WC run on ordered Sc0.5Ga0.5N (No. 115) finished: calculated bandgap = 1.89 eV
optB88-vdW run on NiAs-type PtSn (P63/mmc), at 6 GPa finished: cell volume per atom = 20.5 Å³ per atom [experiment: PtSn (P63/mmc) at ambient pressure: volume 19.91 Å³/atom (diffraction)]
r²SCAN+U+V (U and V by linear response) run on MnBa2IF5 (No. 12), element: Mn finished: largest atomic magnetic moment from r²SCAN+U+V = 4.19 μB
HSE06 run on Ba5Sb2O9Cl2 (No. 166) finished: calculated bandgap = 2.99 eV
HSE06 run on aluminum oxide (No. 36) finished: calculated bandgap = 6.05 eV [experiment: Al2O3 (α, R-3c): band gap 8.8 eV (300 K)]
PBEsol run on B2AsSb (No. 160), +3% (11-20) biaxial strain (remark: without LO-TO splitting) finished: highest optical phonon frequency at Γ = 629 cm⁻¹
PBEsol run on cubic aluminum arsenide, under 2 GPa pressure finished: lattice parameter along the a axis = 5.632 Å, density ρ = 3.789 g/cm³, mean nearest-neighbour (NN) spacing = 2.439 Å, smallest first-neighbour distance of arsenic = 2.439 Å, d_max from As to its first coordination shell = 2.439 Å, volume change = -2.581 % [experiment: AlAs (F-43m) at ambient pressure: density 3.79 g/cm³ (298 K); AlAs (zincblende, F-43m) at ambient pressure: a = 5.66 Å (291 K)]
r2SCAN run on Au2SiP2 (No. 122) finished: cell volume per atom = 18.0 Å³ per atom
r2SCAN run on Pb5Pd3Na7 (No. 157) finished: heat of formation = -0.24 eV per atom
r²SCAN+rVV10 run on Cd3GeO5 (No. 129) finished: calculated bandgap = 1.00 eV
r²SCAN+rVV10 run on YTl2LiCl6 (No. 225) finished: cell volume per atom = 26.2 Å³ per atom
r2SCAN run on OsMn3H (No. 194) finished: density ρ = 10.41 g/cm³, cohesive energy = 4.05 eV per atom, DOS(E_F) = 0.44 per eV per atom
r²SCAN+rVV10 run on WTeCl7 (No. 12) finished: site magnetic moment (max.) = 0.95 μB, μ_0M_s = 0.00 T, FM stabilisation energy against the most favourable competing order = -84 meV per magnetic atom
the Bethe-Salpeter equation (on r²SCAN's bands) run on CHPO (Pmn21) finished: E_b^BSE (lowest singlet exciton) = 0.470 eV, energy of the first bright exciton relative to the lowest singlet exciton = 112 meV, total oscillator strength f_tot of the first bright exciton = 0.58 per nm³, oscillator strength f of the lowest-energy bright exciton, maximized over light polarization = 1.7 per nm³, ΔE_ST = 43.1 meV
r2SCAN run on FeSbTe (P21/c) finished: density ρ = 7.91 g/cm³, formation energy with respect to competing phases = 82 meV per atom, cohesive energy = 3.17 eV per atom, DOS(E_F) = 0.13 per eV per atom [experiment: density 7.97 g/cm³ (arsenopyrite type, 298 K, X-ray density)]
PET-OMat-S (machine-learned potential) run on RhAg3 (No. 187) finished: stiffness matrix element C44 = 27.19 GPa, ν_VRH = 0.349, polycrystalline longitudinal sound velocity = 3.993 km/s, v_t (polycrystal) = 1.921 km/s, Debye temperature derived from elastic moduli = 251.6 K